Pd5AuSn3 [P63/mcm]; HSE; enthalpy of formation: -0.6 eV atom⁻¹
Hf2Au6In [#12]; r²SCAN; main component V_zz of the EFG tensor at Hf: -9.13 ×10²¹ V/m²; magnitude of the Hf quadrupole coupling constant: 744 MHz; frequency of the uppermost Hf NQR line: 151 MHz; main component V_zz of the EFG tensor at In: 1.50 ×10²¹ V/m²; In quadrupolar asymmetry parameter η_Q: 0.70
Mg2HgMnTe4 [#156]; HSE (remark: not the ground state); enthalpy of formation: -0.8 eV atom⁻¹
In2Ga4NP4As [P1], +1% biaxial strain in the (100) plane; HLE17; calculated energy band gap: 0.5 eV
cubic LaPd3(100) on a B1 magnesium oxide (100) substrate; r2SCAN+rVV10 (remark: this method failed a lab check: work of separation); separation work: 1.31 J/m^2
molybdenite (MoS2) [#194], tantalum–phosphorus complex (Ta_{Mo}–P_{S}); HSE; (0/−) CTL below the CBM: 1.28 eV; (−/2−) CTL above the VBM: 0.57 eV; (−/2−) CTL below the CBM: 0.86 eV
zinc blende BP, B 1s photoelectron line; HSE; VBM-referenced binding energy (BE): 187.48 eV
Ca3GaAs3 [Pnma], electrons; HSE06+SOC; maximum power factor per unit relaxation time (PF/τ) at room temperature: 9.7 ×10¹⁰ W/(m K² s); maximum power factor per unit relaxation time (PF/τ) at 600 K: 22 ×10¹⁰ W/(m K² s); maximum power factor per unit relaxation time (PF/τ) at 900 K: 34 ×10¹⁰ W/(m K² s)
KGaPo2 [#140]; r2SCAN shifted to the HSE06 gap+SOC; calculated blueshift of the absorption onset from the bandgap: 1.00 eV; optical absorption edge at 10 μm⁻¹ (direct transitions only): 1.62 eV; absorption coefficient at 589 nm from direct transitions: 37 per μm; photovoltaic efficiency limit of a 0.5 μm film from direct optical transitions: 4.3 %
Sc3ZnN [Cmcm], (110) surface, 12.5 Å film; GGA-PBEsol; surface energy σ: 1.5 J/m^2
CaZn2As2(10-11) surface [#164]; band alignment in G0W0 (on r2SCAN's bands) (remark: about 0.6 eV more on a face of like energy); surface ionization energy (G0W0): 4.58 eV; EA (G0W0, most stable surface): 3.14 eV
Eu3Ni4Ga4 [I-43m]; r²SCAN; logarithmic volume derivative of the magnetic moment: 0.03; bulk modulus −V(∂P/∂V): 85.2 GPa
CaRuO3 [I4/mcm]; r²SCAN; volume: 11 Å3/atom; vs expt.: CaRuO3 (Pnma): volume = 11.29 Å³/atom (diffraction)
Sr4PtO6 [R-3c], at 300 K; r²SCAN; κ_L along a in a single 100 nm grain: 2.6 W m-1 K-1; lattice thermal conductivity κ_L of an individual 100 nm crystallite along the b axis: 2.6 W m-1 K-1; lattice thermal conductivity along the c axis within a single 100 nm grain: 3.1 W m-1 K-1
VRh2Ir8 [#12]; r²SCAN; reflectance (λ = 450 nm): 74 %; reflectance (λ = 550 nm): 74 %; reflectance (λ = 633 nm): 75 %; reflectance (λ = 650 nm): 76 %
Au5Ag2 [#2], neutral silver vacancy (V_{Ag}), in the silver-rich limit, using a cell of 28 atoms; SevenNet-0 (machine-learned potential); defect formation enthalpy ΔH_f: 0.5 eV
CaNi3(CO3)4 [R32]; r2SCAN+U; electron density-of-states effective mass: 5.9 m0; effective density of states for electrons at room temperature: 3.6e+20 cm^-3; ΔE to next CB (same spin): 0.02 eV; energy separation to the opposite-spin conduction band minimum: 0.17 eV; effective hole mass: 2.7 m0; m_dh*: 2.1 m0
Cs2AgPu3O12 [#166]; r²SCAN; electron effective mass: 2.10 m0
NaPuO(AsO4) [#15]; r²SCAN; energy above hull (E_hull): 42 meV per atom; cohesive energy: 5.01 eV atom⁻¹; ρ: 5.74 g/cm³; E_form (SOC): -2.351 eV atom⁻¹
fcc Pr; r²SCAN; modulus of rigidity: 15 GPa; elastic modulus (E): 38 GPa; vs expt.: Pr (P63/mmc): shear modulus = 13.78 GPa, Young's modulus = 38 GPa
alpha-ammonium dinitramide ((NH4)(N3O4)); r2SCAN+rVV10; volume: 9 Å3/atom
Fe2CoGe [#216], (110) in-plane biaxial strain of -2%; r²SCAN; DOS within ~0.2 eV of E_F: 0.628 states/eV per atom; average band velocity magnitude at E_F: 3.756 10⁵ m/s; spin polarization P close to the Fermi level: -33.92 %; largest on-site spin moment: 2.800 μ_B; elastic strain energy: 11.80 meV per atom; direction-averaged in-plane stress σ_ip (positive for tension): -8.402 GPa
YNi2In3 [#191]; r²SCAN; real permittivity ε′ at 633 nm: 4.3; imaginary part of the dielectric function at 633 nm: 17
RbKTl2I8 [#82]; r2SCAN+rVV10; magnitude of the K quadrupole coupling constant: 0.410 MHz; frequency of the uppermost K NQR line: 0.205 MHz
CrGa2 [#191]; r²SCAN; net spin moment: 1.1 μ_B/atom
hexagonal BaFeO3, lanthanum at the barium position (La_{Ba}) (site 2 of 2), on 1 of 6 sublattice sites; r2SCAN+rVV10; DOS within ~0.4 eV of E_F: 0.257 states/eV per atom; spin polarization P close to the Fermi level: -93.45 %; total spin magnetic moment of the cell: 19 μ_B; largest on-site spin moment: 3.778 μ_B
Ca3Pt3Ga8 [#71]; r²SCAN; color coordinate L*: 80; CIE a*: -1; b* value: 2; C* value in CIELAB color space: 2
CoRh2Ni [I-4m2]; r²SCAN; lowest zone-centre optic mode frequency (negative when imaginary): 157.9 cm⁻¹
Nb4Cr2Si5 [#72]; r²SCAN; niobium 4d occupation number per atom: 4.4; DOS-weighted average of E − E_F over occupied Nb 4d states: -2.80 eV; chromium 3d occupation number per atom: 5.2; DOS-weighted average of E − E_F over occupied Cr 3d states: -2.48 eV; silicon 3p occupation number per atom: 2.8; DOS-weighted average of E − E_F over occupied Si 3p states: -4.05 eV
Na2PdC2 [P-3m1]; r2SCAN+SOC (remark: The undoped crystal's own electrons and holes change the coefficient by 10 μV/K or more up to 10¹⁹ per cm³ at 900 K, and the second set's often at heavier doping and lower temperature too. Those values hang on the gap, and on giving electrons and holes the same relaxation time. r2SCAN usually makes a gap too narrow. HSE06 gives these bands a gap of 1.49 eV); conductivity-to-relaxation-time ratio (undoped, a direction, 600 K): 0.0011 ×10¹⁸ per Ω m s; conductivity-to-relaxation-time ratio (undoped, a direction, 900 K): 0.046 ×10¹⁸ per Ω m s; relaxation-time-normalized electrical conductivity of the undoped crystal parallel to the c axis at 600 K: 0.0038 ×10¹⁸ per Ω m s; relaxation-time-normalized electrical conductivity of the undoped crystal parallel to the c axis at 900 K: 0.15 ×10¹⁸ per Ω m s
CsCeF5(010) surface [#14], 2 Cs termination above 4 F, from the bulk band edges; r²SCAN; CBM depth below vacuum: 4.2 eV
LiTlReBr6 [#163]; r2SCAN+rVV10; maximum spin moment within an atomic sphere: 1.95 μ_B